1. C16H14CaN2O4 [C2/c]: r2SCAN+rVV10 ⟨V_Bader⟩(Ca) 11.8 Å³, ⟨V_Bader⟩(C) 9.5 Å³, ⟨V_Bader⟩(O) 16.9 Å³, ⟨V_Bader⟩(N) 14.0 Å³, ⟨V_Bader⟩(H) 6.5 Å³
2. Zr6Ru7Al16 [Fm-3m]: r2SCAN meta-GGA average Zr Bader charge 1.31 e, average Ru Bader charge -4.33 e, average Al Bader charge 1.41 e
3. strontium europium gold antimonide SrEuAuSb [F-43m, cubic]: r2SCAN+rVV10 ΔE_hull 41 meV atom⁻¹, E_coh per atom 3.79 eV per atom, density ρ 8.00 g/cm3, formation energy with SOC -1.037 eV per atom
4. Nb2Mn3Fe [C2]: r2SCAN meta-GGA average volume per atom 14 Å³ per atom
5. RbNiSbF6 [P3, trigonal]: r2SCAN+U shifted to the HSE06 gap long-wavelength refractive index 1.56, high-frequency dielectric constant 2.43, n(589 nm) 1.58, long-wavelength refractive-index anisotropy 0.060, birefringence at 589 nm 0.066, ν_d 41
6. NiPd2Bi4 intermetallic [C2/m, monoclinic]: r2SCAN meta-GGA shear modulus of elasticity 26.6 GPa, Young's modulus of elasticity 71.6 GPa, Poisson's ratio 0.35, density ρ 11.2 g/cm3, incompressibility K 77.5 GPa, A_U 1.4
7. Cd3SnBr8 [R-3m], 119Sn Mössbauer spectrum: r2SCAN+rVV10 Sn Mössbauer isomer shift with respect to CaSnO3 or SnO2 4.30 mm/s, electric quadrupole splitting at the tin nucleus -0.18 mm/s, electric field gradient (EFG) V_zz at tin nuclei 2.14 ×10²¹ V/m², tin electric field gradient (EFG) asymmetry parameter 0.00
8. ordered In0.25Ga0.75N [Cm, monoclinic], native nitrogen interstitial (N_i): r2SCAN with HSE06 band edges luminescence band width at 300 K for capture of a hole by the defect with charge 0 0.63 eV
9. barium lithium antimonide BaLi4Sb2 [R-3m, rhombohedral]: SCAN+rVV10 average electron effective mass 0.40 mₑ
10. Cu2ZnSiTe2S2 [C2, monoclinic]: r2SCAN meta-GGA bandgap temperature coefficient dE_g/dT at 300 K -0.34 meV/K, zero-point motion correction to the bandgap -75 meV, ΔE_g at 300 K relative to the static-lattice gap -137 meV, thermal shift of the energy gap on going from 0 to 300 K -62 meV, isotropic average of the electronic dielectric tensor 8.80
11. MgRh2In intermetallic [Fm-3m, cubic]: r2SCAN+SOC N(E) within ~0.2 eV of E_F 0.320 states/eV per atom
12. FeNF2(40-1) surface [C2/m, monoclinic], outermost layer F, subsurface Fe, from the bulk band edges: HSE06 hybrid DFT E_vac − E_CBM 2.2 eV
13. Re2O5(SO4)2 [Pba2, orthorhombic]: r2SCAN+rVV10 pressure coefficient of the band gap dE_g/dP -5.6 meV/GPa, calculated bandgap volume deformation potential α_V 0.11 eV, calculated change in the smallest direct energy gap per unit volumetric strain 0.11 eV, incompressibility K 20.4 GPa
14. half-Heusler ScAuSn [F-43m, cubic], substitutional thulium impurity at the scandium site (Tm_Sc), at the chemical potential limit most favorable to the defect: r2SCAN with HSE06 band edges E_f(q = 0, E_F = E_VBM) 0.12 eV
15. Ta2NiAu intermetallic [P4mm, tetragonal]: r2SCAN meta-GGA d_NN(Ta–Ni) 2.61 angstrom, d_NN(Ta–Au) 2.73 angstrom
16. scandium copper germanide ScCuGe [P63mc, hexagonal]: HSE06 hybrid DFT calculated band gap 0.0 eV
17. Na2MgPb [P4/nmm]: r2SCAN with spin-orbit coupling signed inversion gap at the r2SCAN level (positive if normal, negative if inverted) -0.59 eV
18. strontium nickel oxide Sr6Ni5O15 [R32, rhombohedral]: r2SCAN+U and HSE06 largest longitudinal piezoelectric stress constant 0.13 C m⁻², maximum longitudinal piezoelectric strain constant 1.1 pC/N, maximum shear piezoelectric coefficient d 3.4 pC/N, unsigned hydrostatic piezo coefficient d_h 0.0 pC/N, maximum longitudinal piezoelectric voltage coefficient g_33* 9.3 mV m/N, largest squared thickness coupling factor 0.1 %
19. calcium iron oxide Ca2Fe2O5 [Fmmm, orthorhombic]: HSE06 hybrid DFT calculated smallest direct band-gap energy E_g,dir 3.19 eV
20. C8H13N3O5 [P21, monoclinic]: r2SCAN+rVV10 shear modulus of elasticity 7.1 GPa, Young's modulus of elasticity 17.8 GPa, Poisson's ratio 0.25, density ρ 1.58 g/cm3, incompressibility K 10.1 GPa, A_U 2.7
21. Y3Ru2Sn7 [Cmmm]: r2SCAN meta-GGA formation energy from the elements -0.5 eV per atom
22. cubic BaSi2, -1% (111) biaxial strain: DFT-LDA average volume per atom 24 Å³ per atom [expt.: unstrained BaSi2 (P-3m1): volume = 25.20 Å³/atom (diffraction)]
23. low quartz (SiO2), substitutional bismuth impurity at the silicon site (Bi_Si): HSE06 hybrid DFT zero-phonon line (ZPL) for electron capture at q = 0 4.40 eV, reorganisation energy λ for electron capture by a centre of charge 0 1.10 eV, average vibrational quantum for electron capture by a centre of charge 0 99 meV, classical barrier for electron capture by multiphonon emission at a center of charge 0 2.48 eV, vertical emission energy for radiative electron capture by the 0 state 3.30 eV, spectral width of the emission at T = 300 K (e⁻ capture, initial q = 0) 0.79 eV
24. pyrite CoS2: r2SCAN meta-GGA CIELAB lightness L* 67
25. La5RuGa2 intermetallic [Pbam, orthorhombic]: r2SCAN meta-GGA real part of the dielectric constant at a wavelength of 633 nm -1.3, imaginary permittivity ε″ at 633 nm 23
26. ordered AgAlSe0.5S1.5 [C2, monoclinic], interstitial hydrogen (H_i), at the chemical potential limit most favorable to the defect: r2SCAN with HSE06 band edges E_f(q = +1, E_F = E_VBM) 0.19 eV, E_f(q = 0, E_F = E_VBM) 2.37 eV, E_f(q = -1, E_F = E_VBM) 3.81 eV
27. Ag3VSe3S [R3m], Ag vacancy: r2SCAN+rVV10 with HSE06 band edges number of singly occupied orbitals in the 0 charge state 1, number of singly occupied orbitals in the -1 charge state 0.00
28. Ti2SbS6 [C2/m]: r2SCAN+rVV10 d_NN(Ti–S) 2.37 angstrom, d_NN(Sb–S) 2.55 angstrom
29. ordered CuGaTe0.5Se1.5(11-1) surface [C2, monoclinic], outermost layer CuGaTeSe, subsurface Cu, from the bulk band edges: HSE06 hybrid DFT E_vac − E_VBM 5.4 eV
30. magnesium manganese nitride Mg6MnN5 [P63/mcm, hexagonal]: r2SCAN meta-GGA effective mass of electrons in the (001) plane 1.4 mₑ, m_e*[001] 1.1 mₑ
31. copper iridium oxide Cu2IrO5 [C2/c, monoclinic]: HSE06 hybrid DFT largest magnitude of the magnetisation integrated over one Cu-centred atomic sphere 0.93 μB, largest magnitude of the magnetisation integrated over one O-centred atomic sphere 0.25 μB, largest magnitude of the magnetisation integrated over one Ir-centred atomic sphere 0.17 μB
32. HfVIrAl intermetallic [F-43m, cubic]: r2SCAN meta-GGA d_NN(Hf–Ir) 2.74 angstrom, d_NN(Hf–V) 2.74 angstrom, d_NN(V–Al) 2.74 angstrom